Q: What does HSE06 give for IO2PbSb (Cmcm, No. 63)?
A: The calculated min. direct gap is 2.78 eV.
As measured, IO2PbSb (alloy, I4/mmm) has a band gap of 2.48 eV (UV/Vis diffuse reflectance).

Q: What does r2SCAN give for Hf2S6Zr (P-31m, No. 162)?
A: The calculated min. direct gap is 1.96 eV.

Task: estimate the PBE result for K3FeO4 (potassium ferrate(V)) (I-42m, No. 121).
Answer: calculated min. direct gap 0.62 eV

Task: estimate the r2SCAN+rVV10 result for BiF3P6 (P-1, No. 2).
Answer: calculated min. direct gap 0.29 eV

Task: estimate the HSE06 result for Hg2PdF4 (Immm).
Answer: calculated min. direct gap 2.91 eV

Task: estimate the r2SCAN+rVV10 result for MnCrO3(OH) (P21).
Answer: calculated min. direct gap 1.03 eV

Task: estimate the HSE06+D3 result for α-bismuth monoiodide (C2/m, No. 12).
Answer: calculated min. direct gap 1.08 eV, crystal density 7.43 g cm⁻³ and E_hull (compound itself excluded from the hull) 20 meV per atom
As measured, BiI (C2/m) has a band gap of 0.17 eV (roughly, a direct gap, at 80 K, by angle-resolved photoemission, on a single crystal).

Q: What does r2SCAN give for K2NaInF6 (Fm-3m)?
A: The calculated min. direct gap is 6.44 eV.

Q: What does r2SCAN+D4 give for AlOCl (Pmmn)?
A: The calculated min. direct gap is 6.97 eV.

Q: What does r2SCANh give for CaHgO2 (R-3m, No. 166)?
A: The calculated min. direct gap is 4.09 eV, the crystal density is 6.59 g cm⁻³ and the E_hull (compound itself excluded from the hull) is -111 meV per atom.

Task: estimate the HSE06 result for BeGeMgSe4 (I-4, No. 82).
Answer: calculated min. direct gap 3.07 eV

Q: What does r2SCAN give for Cd6Hg4S9 (C2, No. 5)?
A: The calculated min. direct gap is 0.91 eV.